Calculated properties

Within r²SCAN, TaNi2Zn3 in P4/mmm is found to have a density ρ of 10.57 g/cm3, an average nearest-neighbour interatomic distance of 2.522 angstrom, a lattice parameter a of 2.845 angstrom, a length of lattice vector c of 9.601 angstrom and an average Ta-site bond length (12 nearest neighbors) of 2.809 angstrom. Within r²SCAN, RhTi3Se6 in R-3 (remark: metallic, and in good metals electrons carry most of the heat) is found to have a bulk-to-shear modulus ratio of 1.51, a longitudinal wave speed cL of 4.78 km s⁻¹, a sound velocity vT (shear mode) of 2.83 km s⁻¹, an average acoustic velocity of 3.14 km s⁻¹, a θD of 345 K and a κph,min of 0.79 W/(m K). Within r²SCAN, Sc9Mo11Ge4Si12 in Pm is found to have a density ρ of 6.03 g/cm3, an energy relative to competing phases of 47 meV atom⁻¹, an atomisation energy per atom of 5.40 eV/atom and a DOS(EF) of 0.35 per eV per atom. Na3Cd2SbO6 in C2/m was studied in r²SCAN, where its 2p-projected electron count per O site in the occupied bands equals 5.2 and its occupied O 2p band center relative to the valence band maximum equals -1.98 eV. Within r2SCAN+U, K4Ac3PuO8 in R-3m is found to have a total magnetic moment per atom of 0.3 μB/atom. HfSn2O6 in P-31m (-1.2% uniaxial strain along [0001]) was studied in LDA, where its softest optical mode frequency at q = 0 (negative if unstable) equals 82.20 cm^-1. Cu2HgBrCl2I in P1 (+1.6% biaxial strain in the (001) plane, other dimensions held) was studied in PBEsol, where its softest optical mode frequency at q = 0 (negative if unstable) equals 30.06 cm^-1. Experimentally, Sr2Nb5O9 (P4/mmm) has a volume of 12.90 Å³/atom (293 K, diffraction). Sr2Nb5O9 in P4/mmm (temperature: 300) was studied in self-consistent phonons (a learned potential corrected by r2SCAN, on DFT's structure as the potential relaxed it when warm), where its static frequency of the softest supercell mode at 300 K from SCPH with an r2SCAN-corrected MLIP equals 39 cm^-1, its static-limit frequency of the lowest-lying mode that doubles the unit cell, from SCPH at 300 K with a machine-learned potential corrected to the r2SCAN level equals 39 cm^-1, its static SCPH frequency of the lowest zone-center optical mode at 300 K using an r2SCAN-corrected MLIP equals 71 cm^-1, its degree of anharmonicity at 300 K with zero-point vibrations included (SCPH, ML potential corrected to r2SCAN) equals 0.19, its volume at 300 K from SCPH with an r2SCAN-corrected machine-learned potential equals 13.07 Å^3/atom and its vibrational free energy F_vib at T = 300 K (SCPH, r²SCAN-corrected ML potential) equals 26.8 meV atom⁻¹. Within r2SCAN+rVV10, CuFe2GeC2O4F12 in Pmna is found to have a V/N of 13 Å^3/atom. Sn3GeS4 in Pm (on the lattice of Sn3GeSe4) was studied in r2SCAN+rVV10, where its softest optical mode frequency at q = 0 (negative if unstable) equals 35.29 cm^-1. Within PBEsol, HgZnS2 in R3m is found to have a calculated minimum direct energy gap of 0.361 eV. Within mBEEF, the (100) surface plane of TaGeSb in P4/nmm (11.1 Å thick film) is found to have a calculated E_gap of 0.0 eV.